Simulation summary

MgTa2O6 (P42/mnm, no. 136); r²SCAN (remark: without LO-TO splitting); highest-frequency Γ mode without LO–TO splitting: 891 1/cm
delta′-NbN (P63/mmc); PET-OMat-S (machine-learned potential) (remark: without LO-TO splitting); highest-frequency Γ mode without LO–TO splitting: 642 1/cm
Ti2HfC3 (I4/mmm, no. 139); GGA-PBEsol (remark: without LO-TO splitting); highest-frequency Γ mode without LO–TO splitting: 678 1/cm
marcasite-type RuAs2; PET-MAD-S 1.6 (machine-learned potential) (remark: without LO-TO splitting); highest-frequency Γ mode without LO–TO splitting: 309 1/cm
TaNb (Pm-3m, no. 221); PW91 (remark: without LO-TO splitting); highest-frequency Γ mode without LO–TO splitting: 186 1/cm
InGa4P3As2 (R3m, no. 160); GGA-PBEsol (remark: without LO-TO splitting); highest-frequency Γ mode without LO–TO splitting: 373 1/cm
ThGeWO7 (R3m, no. 160); r²SCAN (remark: without LO-TO splitting); highest-frequency Γ mode without LO–TO splitting: 1024 1/cm
NaN3 (R-3m, no. 166), +3% strain applied along the [11-20] axis; GGA-PBEsol (remark: without LO-TO splitting); highest-frequency Γ mode without LO–TO splitting: 2242 1/cm
MgCd2Se3 (P3m1, no. 156); GGA-PBEsol (remark: without LO-TO splitting); highest-frequency Γ mode without LO–TO splitting: 288 1/cm
MgO (Fm-3m), at 1.5 GPa; GGA-PBE (remark: without LO-TO splitting); highest-frequency Γ mode without LO–TO splitting: 383 1/cm; vs experiment: MgO (rocksalt, Fm-3m) at ambient pressure: highest zone-centre phonon = 401 cm⁻¹ (powder, IR absorption)
Pb2SeBr2 (Pnma, no. 62); r2SCAN+rVV10 (remark: without LO-TO splitting); highest-frequency Γ mode without LO–TO splitting: 165 1/cm
HfTaNb2N4 (P-6m2, no. 187); GGA-PBEsol (remark: without LO-TO splitting); highest-frequency Γ mode without LO–TO splitting: 656 1/cm
BaCuSF (P4/nmm, no. 129); GGA-PBEsol (remark: without LO-TO splitting); highest-frequency Γ mode without LO–TO splitting: 298 1/cm
perovskite CsCaF3; GGA-PBEsol (remark: without LO-TO splitting); highest-frequency Γ mode without LO–TO splitting: 362 1/cm
TiWRhCu (P4mm, no. 99); GGA-PBEsol (remark: without LO-TO splitting); highest-frequency Γ mode without LO–TO splitting: 273 1/cm
sphalerite ZnTe, biaxial ε∥ = +0.8%, (001) plane; SevenNet-l3i5 (machine-learned potential) (remark: without LO-TO splitting); highest-frequency Γ mode without LO–TO splitting: 167 1/cm; vs experiment: unstrained ZnTe (F-43m): highest zone-centre phonon = 176.8 cm⁻¹ (inelastic neutron scattering at room temperature)
TlCa2BiTe4 (Cmmm, no. 65); r2SCAN+rVV10 (remark: without LO-TO splitting); highest-frequency Γ mode without LO–TO splitting: 188 1/cm
BeCdSSe (P3m1, no. 156); PBEsol+D3(BJ) (remark: without LO-TO splitting); highest-frequency Γ mode without LO–TO splitting: 530 1/cm
La2MgHfO6 (P21/c, no. 14); r²SCAN (remark: without LO-TO splitting); highest-frequency Γ mode without LO–TO splitting: 693 1/cm
Bi2S3 (P-3m1); r2SCAN+rVV10 (remark: without LO-TO splitting); highest-frequency Γ mode without LO–TO splitting: 271 1/cm
AlTaO4 (Cmmm, no. 65); r²SCAN (remark: without LO-TO splitting); highest-frequency Γ mode without LO–TO splitting: 860 1/cm
SbPS4 (I-4, no. 82); PET-MAD-S 1.6 (machine-learned potential) (remark: without LO-TO splitting); highest-frequency Γ mode without LO–TO splitting: 528 1/cm
MgGeN2 (R3m, no. 160); GGA-PBEsol (remark: without LO-TO splitting); highest-frequency Γ mode without LO–TO splitting: 825 1/cm
TiTaAl2 (P4/mmm); r²SCAN (remark: without LO-TO splitting); highest-frequency Γ mode without LO–TO splitting: 315 1/cm